At the r²SCAN level, CaNi3Zn2 (space group P6/mmm) shows a volume per atom of 14.5 A^3/atom.
According to r²SCAN, Rh2S3 (space group R-3) has a volume per atom of 17.4 A^3/atom. As measured, Rh2S3 (Pbcn) has a volume of 15.54 Å³/atom (diffraction).
According to PET-OMAD-S+D3(BJ) (machine-learned potential), Zn₃SeTe₂ (space group Imm2) has a volume per atom of 25.1 A^3/atom.
At the HSE12s level, SnZnNiCo (space group F-43m) (remark: doubtful) shows a volume per atom of 14.3 A^3/atom.
According to PBEsol, Cd2HgS2Se (space group Cmc21) has a volume per atom of 26.0 A^3/atom.
According to HSE06, Cd₂STe (space group R3m) (R3m site ordering, fraction of unlike pairs = 12%) has a volume per atom of 30.2 A^3/atom.
According to LDA, stannite-type ZnAg₂GeS₄ has a volume per atom of 20.2 A^3/atom.
At the GFN1-xTB (tight binding) level, hexagonal gallium nitride shows a volume per atom of 13.0 A^3/atom. Measurements on GaN (P63mc) find a volume of 11.52 Å³/atom (diffraction).
According to optB86b-vdW, C15 LuRh2 (space group Fd-3m) has a volume per atom of 17.0 A^3/atom. As measured, it has a volume of 17.04 Å³/atom (diffraction).
According to PBEsol, In₅PAs₂Sb₂ (space group Imm2) has a volume per atom of 30.0 A^3/atom.
According to r2SCAN+D4, Ga₂GeS₂ (space group P-3m1) has a volume per atom of 21.9 A^3/atom.
According to r²SCAN, AuHfTi (space group P-3m1) has a volume per atom of 18.1 A^3/atom.
According to MACE-MPA-0 (machine-learned potential), Ag₂Sb₂O₇ (space group C2/m) (remark: doubtful: it relaxed to a cell whose proportions differ from the given one's by over 8%) has a volume per atom of 16.1 A^3/atom.
At the r²SCAN level, gamma-brass In₄Au₉ shows a volume per atom of 18.9 A^3/atom. In the lab, it shows a volume of 18.34 Å³/atom (diffraction).
At the r²SCAN level, AuLiH₂ (space group R-3m) ([0001] axis strained uniaxially by +3%) shows a volume per atom of 10.8 A^3/atom.
At the r²SCAN level, CmNi2 (space group Fd-3m) (remark: not the ground state) shows a volume per atom of 15.2 A^3/atom.